Simulation summary

r2SCAN+rVV10 run on antimony telluroiodide (SbTeI) in F-43m finished: E_f = -0.25 eV atom⁻¹; vs experiment: SbTeI (C2/m): formation enthalpy -55.9 kJ/mol (at 298 K, by electromotive force measurements)
r2SCAN run on K2NiTe in Cmcm finished: optical permittivity ε_opt = 10.93
PBE run on B2 ScAg in Pm-3m, +2% uniaxial strain along [001] finished: DOS within ~0.2 eV of E_F = 0.876 states/eV per atom, Fermi velocity averaged over the Fermi surface = 4.240 10⁵ m/s, orientationally averaged unscreened plasma frequency = 4.806 eV, in-plane Drude plasma frequency = 4.775 eV, c-axis Drude plasma frequency = 4.867 eV, product of resistivity and electron mean free path, averaged over directions = 10.65 10⁻¹⁶ Ω m²
r2SCAN+rVV10 run on CsSb(PO4)2 in P-3 finished: theoretical density = 4.03 g/cc, energy relative to competing phases = -32 meV/atom, cohesion energy = 5.02 eV atom⁻¹